Simulation summary

compound, symmetry, system, functional, result, experiment
AlB2-type tantalum diboride (TaB2), -, -, PET-OMAD-S (machine-learned potential), minimum optical phonon frequency ω_min at the Γ point (imaginary modes negative) 388.7 cm^-1; average linear CTE at room temperature 7.555 ×10⁻⁶ K⁻¹; α⊥c(300 K) -3.174 ×10⁻⁶ K⁻¹; linear thermal expansivity along c at room temperature 29.01 ×10⁻⁶ K⁻¹; average Grüneisen parameter at room temperature 1.965; Cp(300 K) 50.91 J/(mol K), "linear thermal expansion coefficient = 8.5 10⁻⁶/K (mean coefficient, dilatometry), linear thermal expansion coefficient = 5.85 10⁻⁶/K (polycrystal, in the basal plane, 298 to 1023 K, high-temperature X-ray diffraction), linear thermal expansion coefficient = 7.14 10⁻⁶/K (polycrystal, along c, 298 to 1023 K, high-temperature X-ray diffraction), heat capacity = 48.12 J/(mol K) (AlB2 type)"
AlB2-type niobium diboride (NbB2), "P6/mmm, no. 191", P = 6 GPa, PBEsol, minimum optical phonon frequency ω_min at the Γ point (imaginary modes negative) 450.6 cm^-1; average linear CTE at room temperature 5.038 ×10⁻⁶ K⁻¹; α⊥c(300 K) 2.717 ×10⁻⁶ K⁻¹; linear thermal expansivity along c at room temperature 9.681 ×10⁻⁶ K⁻¹; average Grüneisen parameter at room temperature 1.651; Cp(300 K) 48.48 J/(mol K), "NbB2 (P6/mmm) at ambient pressure: linear thermal expansion coefficient = 8 10⁻⁶/K, linear thermal expansion coefficient = 5.51 10⁻⁶/K (polycrystal, in the basal plane, 298 to 1023 K, high-temperature X-ray diffraction), linear thermal expansion coefficient = 8.5 10⁻⁶/K (powder, along c, 300 K, high-temperature X-ray diffraction), heat capacity = 47.78 J/(mol K)"
In2AlSb3, "I-4m2, no. 119", -, PBEsol, minimum optical phonon frequency ω_min at the Γ point (imaginary modes negative) 38.57 cm^-1; average linear CTE at room temperature 4.830 ×10⁻⁶ K⁻¹; average Grüneisen parameter at room temperature 0.555; Cp(300 K) 142.92 J/(mol K); S(298.15 K) 244.32 J/(mol K), -
geikielite (MgTiO3), R-3, -, PBEsol, minimum optical phonon frequency ω_min at the Γ point (imaginary modes negative) 223.6 cm^-1; average linear CTE at room temperature 8.052 ×10⁻⁶ K⁻¹; average Grüneisen parameter at room temperature 1.389; Cp(300 K) 92.90 J/(mol K); S(298.15 K) 75.10 J/(mol K), "linear thermal expansion coefficient = 9.2 10⁻⁶/K (313 to 673 K, commercial dielectric ceramic grade), heat capacity = 91.19 J/(mol K) (298 K), standard entropy = 74.56 J/(mol K) (298.15 K, low-temperature calorimetry)"
hexagonal lanthanum oxide (La2O3), -, P = 2 GPa, PBEsol, minimum optical phonon frequency ω_min at the Γ point (imaginary modes negative) 106.7 cm^-1; average linear CTE at room temperature 10.89 ×10⁻⁶ K⁻¹; average Grüneisen parameter at room temperature 1.796; Cp(300 K) 108.90 J/(mol K); S(298.15 K) 126.70 J/(mol K), "La2O3 (P-3m1) at ambient pressure: linear thermal expansion coefficient = 12 10⁻⁶/K (298 to 1273 K), heat capacity = 108.8 J/(mol K) (298.15 K, evaluated compilation), standard entropy = 128.03 J/(mol K) (298 K)"
half-Heusler YPdBi, F-43m, -, PBEsol, minimum optical phonon frequency ω_min at the Γ point (imaginary modes negative) 130.7 cm^-1; average linear CTE at room temperature 10.86 ×10⁻⁶ K⁻¹; average Grüneisen parameter at room temperature 1.753; Cp(300 K) 73.83 J/(mol K); S(298.15 K) 121.53 J/(mol K), -
rutile germanium dioxide (GeO2), "P42/mnm, no. 136", -, PBEsol, minimum optical phonon frequency ω_min at the Γ point (imaginary modes negative) 151.3 cm^-1; average linear CTE at room temperature 5.465 ×10⁻⁶ K⁻¹; α⊥c(300 K) 6.884 ×10⁻⁶ K⁻¹; linear thermal expansivity along c at room temperature 2.625 ×10⁻⁶ K⁻¹; average Grüneisen parameter at room temperature 1.195; Cp(300 K) 52.35 J/(mol K), "linear thermal expansion coefficient = 4.51 10⁻⁶/K (tetragonal, 300 K, directional average), linear thermal expansion coefficient = 7.01 10⁻⁶/K (tetragonal, in the basal plane, 300 K), linear thermal expansion coefficient = 1.61 10⁻⁶/K (tetragonal, along c, 300 K), Grüneisen parameter = 1.166 (rutile, 293 K, thermal, from Hill average bulk modulus, ultrasonic pulse), heat capacity = 11.976 cal/(mol K) (tetragonal, 298 K)"
cubic perovskite CsCdF3, Pm-3m, -, PBEsol, minimum optical phonon frequency ω_min at the Γ point (imaginary modes negative) 77.25 cm^-1; average linear CTE at room temperature 13.62 ×10⁻⁶ K⁻¹; average Grüneisen parameter at room temperature 1.200; Cp(300 K) 117.70 J/(mol K); S(298.15 K) 183.00 J/(mol K), -
cubic Laves phase lanthanum dialuminide (LaAl2), "Fd-3m, no. 227", -, PBEsol, minimum optical phonon frequency ω_min at the Γ point (imaginary modes negative) 106.9 cm^-1; average linear CTE at room temperature 11.44 ×10⁻⁶ K⁻¹; average Grüneisen parameter at room temperature 1.364; Cp(300 K) 72.15 J/(mol K); S(298.15 K) 97.02 J/(mol K), "heat capacity = 73.71 J/(mol K) (298 K), standard entropy = 23.6 cal/(mol K) (298 K)"
Lu, P63/mmc, at 0.5 GPa, PET-OMAD-S (machine-learned potential), minimum optical phonon frequency ω_min at the Γ point (imaginary modes negative) 66.16 cm^-1; average linear CTE at room temperature 9.533 ×10⁻⁶ K⁻¹; α⊥c(300 K) 7.940 ×10⁻⁶ K⁻¹; linear thermal expansivity along c at room temperature 12.72 ×10⁻⁶ K⁻¹; average Grüneisen parameter at room temperature 0.925; Cp(300 K) 24.78 J/(mol K), "Lu (A3 (hP2), P63/mmc) at ambient pressure: linear thermal expansion coefficient = 4.8 10⁻⁶/K (single crystal, in the basal plane, 297 K); Lu (P63/mmc) at ambient pressure: linear thermal expansion coefficient = 20 10⁻⁶/K (along c, 295 K, CRC Handbook rare-earth table), heat capacity = 26.86 J/(mol K) (298.15 K); Lu (hcp, P63/mmc) at ambient pressure: Grüneisen parameter = 1.15; Lu (hexagonal, P63/mmc) at ambient pressure: linear thermal expansion coefficient = 9.9 10⁻⁶/K"
Heusler LuPd2In, -, -, PBEsol, minimum optical phonon frequency ω_min at the Γ point (imaginary modes negative) 92.70 cm^-1; average linear CTE at room temperature 14.11 ×10⁻⁶ K⁻¹; average Grüneisen parameter at room temperature 2.385; Cp(300 K) 101.80 J/(mol K); S(298.15 K) 176.48 J/(mol K), -
ordered ZnSe0.5Te0.5, "R3m, no. 160", -, PBEsol, minimum optical phonon frequency ω_min at the Γ point (imaginary modes negative) 45.26 cm^-1; average linear CTE at room temperature 8.371 ×10⁻⁶ K⁻¹; α⊥c(300 K) 9.038 ×10⁻⁶ K⁻¹; linear thermal expansivity along c at room temperature 7.037 ×10⁻⁶ K⁻¹; average Grüneisen parameter at room temperature 0.897; Cp(300 K) 48.08 J/(mol K), -
KYS2, "R-3m, no. 166", -, PBEsol, minimum optical phonon frequency ω_min at the Γ point (imaginary modes negative) 106.5 cm^-1; average linear CTE at room temperature 14.98 ×10⁻⁶ K⁻¹; α⊥c(300 K) 11.84 ×10⁻⁶ K⁻¹; linear thermal expansivity along c at room temperature 21.28 ×10⁻⁶ K⁻¹; average Grüneisen parameter at room temperature 1.359; Cp(300 K) 95.08 J/(mol K), -
CaMg2Bi2, P-3m1, at 2 GPa, PET-OMAD-S (machine-learned potential), minimum optical phonon frequency ω_min at the Γ point (imaginary modes negative) 62.30 cm^-1; average linear CTE at room temperature 12.20 ×10⁻⁶ K⁻¹; α⊥c(300 K) 9.089 ×10⁻⁶ K⁻¹; linear thermal expansivity along c at room temperature 18.42 ×10⁻⁶ K⁻¹; average Grüneisen parameter at room temperature 1.178; Cp(300 K) 120.30 J/(mol K), -
L12 ScPd3, "Pm-3m, no. 221", -, PBEsol, minimum optical phonon frequency ω_min at the Γ point (imaginary modes negative) 140.5 cm^-1; average linear CTE at room temperature 11.13 ×10⁻⁶ K⁻¹; average Grüneisen parameter at room temperature 2.152; Cp(300 K) 98.84 J/(mol K); S(298.15 K) 138.76 J/(mol K), -
ordered Cd0.5Zn0.5O, "P-4m2, no. 115", -, PBEsol, minimum optical phonon frequency ω_min at the Γ point (imaginary modes negative) 93.64 cm^-1; average Grüneisen parameter at room temperature 0.336; Cp(300 K) 41.60 J/(mol K); S(298.15 K) 52.52 J/(mol K), -
zircon-type lutetium orthovanadate (LuVO4), "I41/amd, no. 141", P = 6 GPa, PBEsol, minimum optical phonon frequency ω_min at the Γ point (imaginary modes negative) 47.89 cm^-1; average linear CTE at room temperature 1.433 ×10⁻⁶ K⁻¹; average Grüneisen parameter at room temperature 0.303; Cp(300 K) 110.58 J/(mol K); S(298.15 K) 120.24 J/(mol K), "LuVO4 (zircon, I41/amd) at ambient pressure: linear thermal expansion coefficient = 6.34 10⁻⁶/K (298 to 1273 K, average over axes, high-temperature XRD)"
nickel trialuminide (NiAl3), "P-6m2, no. 187", -, PBEsol, minimum optical phonon frequency ω_min at the Γ point (imaginary modes negative) 111.3 cm^-1; average linear CTE at room temperature 16.39 ×10⁻⁶ K⁻¹; α⊥c(300 K) 19.47 ×10⁻⁶ K⁻¹; linear thermal expansivity along c at room temperature 10.22 ×10⁻⁶ K⁻¹; average Grüneisen parameter at room temperature 1.930; Cp(300 K) 93.88 J/(mol K), -
CdZnS2, R3m, -, PBEsol, minimum optical phonon frequency ω_min at the Γ point (imaginary modes negative) 53.07 cm^-1; average linear CTE at room temperature 6.007 ×10⁻⁶ K⁻¹; average Grüneisen parameter at room temperature 0.701; Cp(300 K) 91.84 J/(mol K); S(298.15 K) 131.52 J/(mol K), -
ordered Cd0.5Mg0.5S, "P3m1, no. 156", -, PET-OMAD-S (machine-learned potential), minimum optical phonon frequency ω_min at the Γ point (imaginary modes negative) 58.16 cm^-1; average linear CTE at room temperature 5.129 ×10⁻⁶ K⁻¹; α⊥c(300 K) 6.822 ×10⁻⁶ K⁻¹; linear thermal expansivity along c at room temperature 1.743 ×10⁻⁶ K⁻¹; average Grüneisen parameter at room temperature 0.554; Cp(300 K) 45.38 J/(mol K), -
antifluorite lithium sulfide (Li2S), "Fm-3m, no. 225", -, PBE, minimum optical phonon frequency ω_min at the Γ point (imaginary modes negative) 317.9 cm^-1; average linear CTE at room temperature 23.55 ×10⁻⁶ K⁻¹; average Grüneisen parameter at room temperature 1.284; Cp(300 K) 64.89 J/(mol K); S(298.15 K) 61.05 J/(mol K), "standard entropy = 60.7 J/(mol K) (cubic, 298 K)"
SrZnAsF, P4/nmm, -, PET-OMAD-S (machine-learned potential), minimum optical phonon frequency ω_min at the Γ point (imaginary modes negative) 72.66 cm^-1; average linear CTE at room temperature 20.78 ×10⁻⁶ K⁻¹; average Grüneisen parameter at room temperature 1.645; Cp(300 K) 97.12 J/(mol K); S(298.15 K) 139.08 J/(mol K), -
YCo2Si2, I4/mmm, -, PET-OMAD-S (machine-learned potential), minimum optical phonon frequency ω_min at the Γ point (imaginary modes negative) 174.6 cm^-1; average linear CTE at room temperature 8.215 ×10⁻⁶ K⁻¹; average Grüneisen parameter at room temperature 1.449; Cp(300 K) 109.00 J/(mol K); S(298.15 K) 116.55 J/(mol K), -
ScAg2, "I4/mmm, no. 139", -, PET-OMAD-S (machine-learned potential), minimum optical phonon frequency ω_min at the Γ point (imaginary modes negative) 129.3 cm^-1; average linear CTE at room temperature 13.48 ×10⁻⁶ K⁻¹; α⊥c(300 K) 12.12 ×10⁻⁶ K⁻¹; linear thermal expansivity along c at room temperature 16.20 ×10⁻⁶ K⁻¹; average Grüneisen parameter at room temperature 1.794; Cp(300 K) 73.26 J/(mol K), -